Bi2O2(SeO4) (Ccce, #68) by r²SCAN => highest phonon frequency 924 cm-1, highest longitudinal phonon frequency at gamma 924 cm-1, mean phonon frequency 323 cm-1, Debye temperature of the mean phonon frequency 620 K, widest phonon gap 279 cm-1, zero point energy 60.1 meV/atom
MnSe2 (R-3m, #166) by r²SCAN+rVV10 => electrons per atom (filled shells, Mn 3d) 5.3, band centre from the Fermi level (filled shells, Mn 3d) -3.68 eV, electrons per atom (filled shells, Se 4p) 4.5, band centre from the Fermi level (filled shells, Se 4p) -3.21 eV
I41/amd Sn(110) on Fm-3m Na2S(111) by r²SCAN+rVV10 (remark: this method failed a lab check: work of separation) => work of separation 0.446 J/m²
LaWO4Br (C2/m) by r²SCAN => nearest neighbours (W–O) 1.76 Å, nearest neighbours (La–O) 2.44 Å, nearest neighbours (La–Br) 3.03 Å
orthorhombic Cu2GeSe3 (Imm2) by EV93 => density of states within about 0.2 eV of the Fermi level 0.135 states/eV per atom
GeMoO4 (I4_1md, #109) by r²SCAN+U => bulk modulus 247 GPa
double perovskite Sr2AlTaO6 by r²SCAN => electron Frohlich coupling 2.88, electron polaron binding 225 meV, electron polaron mass 1.9 m_e, hole Frohlich coupling 3.62, hole polaron binding 286 meV, hole polaron mass 4.1 m_e
Fd-3m MgAl2O4(100) on Pca21 CoAsS(010) by r²SCAN+rVV10 with HSE06 band edges => valence offset (film less substrate) -3.05 eV, conduction offset (film less substrate) 2.44 eV
CaF2-type UN2 by HISS => calculated band gap 1.79 eV
NiAs-type SnCu (P6_3/mmc, #194), -1.2% biaxial strain in the (10-10) plane by PET-OMAD-S (machine-learned potential) => lowest optical phonon at the zone centre (negative if imaginary) 118.1 cm⁻¹
Tc2Si (I4/mmm) by r²SCAN, from the Fermi surface => mean plasma frequency 6.18 eV
GaGe8As (R3m, #160), temperature: 300 by Boltzmann equation in r²SCAN => mean lattice thermal conductivity in r2SCAN at 300 K 42.4 W/(m K), lattice thermal conductivity in its worst direction at 300 K by the Boltzmann equation in r2SCAN 37.80 W/(m K), ratio of the best direction's lattice thermal conductivity to the worst's at 300 K by the Boltzmann equation in r2SCAN 1.18, mean width of the phonons, as a share of their frequency, at 300 K by the Boltzmann equation in r2SCAN 0.44 %, share of the lattice thermal conductivity that is tunnelling between modes at 300 K by the Boltzmann equation in r2SCAN 0.53 %
C7H9N3O4 (P-1, #2) by r²SCAN+rVV10 => volume 8.8 Å³ per atom [measured: volume 9.62 Å³/atom (298 K, diffraction)]
Ag2Cr2VS6 (C2/m, #12) by r²SCAN => other spins edge below the valence band top 0.02 eV, other spins edge above the conduction band bottom 0.54 eV
Rh12Si5 (I4/m) by r²SCAN => colour CIELAB (L*) 81, colour CIELAB (a*) 0.00, colour CIELAB (b*) 6, colour CIELAB (C*) 6
Cd4ZnS5 (R3m, #160), indium incorporated on the cadmium sublattice, site 3a at 0 0 0.4 by DD-RSH-CAM => transition level above valence band (+1/0) 2.75 eV, transition level below conduction band (+1/0) 0.03 eV
Cs2SN2 (R-3m, #166) by MS-PBEl => hole mass (harmonic mean over directions) 2.326 m_e
GaAlO3 (Pna2_1, #33) by r²SCAN => nearest neighbours (Al–O) 1.75 Å, nearest neighbours (Ga–O) 1.86 Å
rock-salt ThN by r²SCAN => spin polarisation of the current, negative for the minority spin 0.00 %, lowest plasma frequency of any direction 6.70 eV, highest plasma frequency of any direction 6.70 eV, resistivity times mean free path 9.0 10⁻¹⁶ Ω m², resistivity times mean free path, along the best axis 9.0 10⁻¹⁶ Ω m², resistivity times mean free path, along the worst axis 9.0 10⁻¹⁶ Ω m²
KSrIrWO6 (F-43m, #216) by PBEsol => energy of formation -2.02 eV per atom
HgB2C8N8 (P-3m1, #164), two-dimensional crystal, 2 layers by r²SCAN+D3(BJ)+SOC => cleavage energy 0.38 J/m²
C4H10CdN6OS2 (P2/c, #13) by r²SCAN+rVV10 => elastic constant (C11) 30.8 GPa, elastic constant (C12) 11.3 GPa, elastic constant (C13) 22.0 GPa, elastic constant (C22) 17.9 GPa, elastic constant (C23) 9.9 GPa, elastic constant (C33) 41.1 GPa
Cu2ZnCdGa2S6 (P1, #1), +2.4% biaxial strain in the (001) plane, other dimensions held by DD-RSH-CAM => calculated smallest direct gap 2.075 eV
β-Mg2P2O7 (C2/m), (11-1) surface, ending in half a plane of O over half a plane of O and P, from the bulk band edges by HSE06 => surface ionization energy 10.14 eV
FeCo3 (Fm-3m) by r²SCAN+DMFT at 600 K with a fixed double counting, paramagnetic => paramagnet's gap by DMFT 0.0 eV, largest instantaneous local moment along one axis by DMFT 2.58 μB, paramagnet's largest lasting local moment along one axis by DMFT 2.22 μB
In2Si2O7 (C2/m) by r²SCAN => net moment 0.00 μB per atom
La4CoNi(011) (P2_1/m, #11), no spin by r²SCAN => work function 2.59 eV
Co2Pd4Ni3 (C2/m) by BEEF-vdW => density of states within about 0.2 eV of the Fermi level 1.184 states/eV per atom, spin polarisation near the Fermi level -75.49 %, largest spin moment on one atom 1.885 μB
Cs2Sn2O3 (R-3m, #166) by r²SCAN => net moment 0.00 μB per atom
CuInGeS4 (I-4) by optB88-vdW => calculated band gap 0.98 eV
Sr2MgPt4Ge3 (P-4m2, #115) by r²SCAN => field gradient Vzz (Sr) 1.99 ×10²¹ V/m², field gradient's asymmetry (Sr) 0.52, quadrupole coupling size (Sr) 14.7 MHz, highest NQR line (Sr) 2.40 MHz, field gradient Vzz (Mg) 0.69 ×10²¹ V/m², field gradient's asymmetry (Mg) 0.00
Li4TlSbO6 (C2, #5) by r²SCAN => field gradient Vzz (Tl) 11.4 ×10²¹ V/m², field gradient's asymmetry (Tl) 0.13, field gradient Vzz (Sb) -0.70 ×10²¹ V/m², field gradient's asymmetry (Sb) 0.41, quadrupole coupling size (Sb) 9.13 MHz, highest NQR line (Sb) 2.66 MHz